Computed values

1. monoclinic Ba2 Ga1 Se3 in P21/m: PET-MAD, harmonic, at constant volume, on a structure that the potential relaxed and DFT didn't harmonic vibrational heat capacity at T = 298 K using a machine-learning force field (MLFF) 145.2 J/(mol K)
2. Er-123 (Ba2ErCu3O7): r2SCAN E_above_hull 12 meV per atom, density of states at the Fermi level 0.19 per eV per atom, bare Sommerfeld coefficient 5.9 mJ/(mol K²), theoretical density 7.25 g/cc, total magnetic moment μ_tot excluding 4f electrons 0.00 μB per formula unit
3. tetragonal Co1 Mg14 O16 Zn1 in P4/mmm: r2SCAN+U vibrational entropy at 50 K 6 J/(mol K), vibrational entropy at 100 K 54 J/(mol K), vibrational entropy at 200 K 253 J/(mol K), vibrational entropy at 298 K 461 J/(mol K), vibrational entropy at 600 K 938 J/(mol K), vibrational entropy at 1000 K 1325 J/(mol K)
4. BaPbHfNbO6 in P4/nmm: PBEsol+DMFT electronic specific heat coefficient C_el/T 11.15 mJ/(mol K²)
5. tetragonal Ca1 Ge1 Ni1 in P4/nmm: PBEsol+DMFT electronic specific heat coefficient C_el/T 6.297 mJ/(mol K²)
6. tetragonal Ir9 Zn1 Zr2 in P4/mmm: r2SCAN E_above_hull 61 meV per atom, cohesive energy 6.93 eV atom⁻¹, density of states at the Fermi level 0.83 per eV per atom, bare Sommerfeld coefficient 23.6 mJ/(mol K²), theoretical density 18.2 g/cc, formation energy with SOC -0.510 eV atom⁻¹
7. orthorhombic Co1 La1 Ni1 in Imma: r2SCAN E_above_hull 77 meV per atom, cohesive energy 4.54 eV atom⁻¹, density of states at the Fermi level 0.61 per eV per atom, bare Sommerfeld coefficient 4.29 mJ/(mol K²), theoretical density 7.28 g/cc
8. CaNi4Zn in P-6m2: r2SCAN E_above_hull 0.0 meV per atom, cohesive energy 3.86 eV atom⁻¹, density of states at the Fermi level 0.96 per eV per atom, bare Sommerfeld coefficient 13.56 mJ/(mol K²), theoretical density 6.79 g/cc
9. AuCu3-type lanthanum tristannide: r2SCAN with the coupling to phonons electronic specific heat coefficient γ calculated with r2SCAN 12.91 mJ/(mol K²) [experiment: Sommerfeld coefficient = 11.68 mJ/(mol K²)]
10. Hf2CoCu in Fm-3m: r2SCAN E_above_hull 56 meV per atom, cohesive energy 5.58 eV atom⁻¹, density of states at the Fermi level 0.54 per eV per atom, bare Sommerfeld coefficient 5.12 mJ/(mol K²), theoretical density 12.18 g/cc, formation energy with SOC -0.245 eV atom⁻¹
11. orthorhombic Mg3 O4 Sr1 in Cmmm: PBEsol lowest zone-center optical phonon frequency (negative if imaginary) 134.3 cm-1, average linear CTE at 300 K 16.61 ×10⁻⁶ K⁻¹, Gruneisen gamma at 300 K 2.209, C_p at 300 K 168.64 J/(mol K), entropy at 298.15 K 159.20 J/(mol K)
12. Cu3AuIn8 in Pm-3m: PBEsol C_p at 300 K 304.6 J/(mol K), entropy at 298.15 K 518.4 J/(mol K)
13. BaPtAl2 in Cmcm: r2SCAN E_above_hull 0.0 meV per atom, cohesive energy 4.58 eV atom⁻¹, density of states at the Fermi level 0.54 per eV per atom, bare Sommerfeld coefficient 5.12 mJ/(mol K²), theoretical density 6.55 g/cc, formation energy with SOC -0.852 eV atom⁻¹
14. hexagonal B1 Ge1 Mo2 in P63/mmc: r2SCAN E_above_hull 98 meV per atom, cohesive energy 5.57 eV atom⁻¹, density of states at the Fermi level 0.43 per eV per atom, bare Sommerfeld coefficient 4.04 mJ/(mol K²), theoretical density 8.44 g/cc
15. cubic Co2 Si1 Ti1 in Fm-3m, (110) surface plane, 8.0 Å slab: PBEsol+DMFT electronic specific heat coefficient C_el/T 15.484 mJ/(mol K²)
16. monoclinic F6 K2 Rb1 Zn1 in P21/c: r2SCAN E_above_hull 28 meV per atom, cohesive energy 3.52 eV atom⁻¹, density of states at the Fermi level 0.72 per eV per atom, bare Sommerfeld coefficient 16.9 mJ/(mol K²), theoretical density 3.32 g/cc
17. Ti4RhCu3 in P4mm: PBEsol+DMFT electronic specific heat coefficient C_el/T 14.336 mJ/(mol K²)
18. monoclinic Mn4 O8 Pb1 in C2/m: a learned potential, harmonic, at constant volume, on a structure that the potential relaxed and DFT didn't harmonic vibrational heat capacity at T = 298 K using a machine-learning force field (MLFF) 251 J/(mol K)
19. Pt3In2 with Au substituted for 4 of the 12 Pt atoms and Zn for 4 of the 8 In atoms: r2SCAN volumetric change from elements to compound 2.74 %, heat of formation (ΔH_form) -0.446 eV/atom, energy relative to the lowest-energy decomposition products 0.045 eV/atom
20. orthorhombic Ni1 Np1 Sn1 in Pnma: r2SCAN E_above_hull 0.0 meV per atom, cohesive energy 4.58 eV atom⁻¹, density of states at the Fermi level 0.68 per eV per atom, bare Sommerfeld coefficient 4.83 mJ/(mol K²), theoretical density 10.99 g/cc, formation energy with SOC -0.444 eV atom⁻¹
21. tetragonal Cd1 Lu1 Sn1 in I4/mmm: r2SCAN E_above_hull 1 meV per atom, cohesive energy 3.36 eV atom⁻¹, density of states at the Fermi level 0.26 per eV per atom, bare Sommerfeld coefficient 1.80 mJ/(mol K²), theoretical density 9.28 g/cc, formation energy with SOC -0.471 eV atom⁻¹
22. trigonal As2 C2 Ti1 V3 in P3m1: r2SCAN E_above_hull 0.0 meV per atom, cohesive energy 5.69 eV atom⁻¹, density of states at the Fermi level 0.32 per eV per atom, bare Sommerfeld coefficient 6.00 mJ/(mol K²), theoretical density 6.42 g/cc
23. amorphous Ga24Sb18Se58: r2SCAN+rVV10 (remark: a learned potential made the glass) phonon contribution to the entropy at 300 K 4.88 k_B per atom, phonon zero-point energy 25.9 meV per atom
24. amorphous Si77Sr23 oxide: r2SCAN+rVV10 (remark: a learned potential made the glass; the cells have voids) phonon contribution to the entropy at 300 K 2.00 k_B per atom, phonon zero-point energy 94.7 meV per atom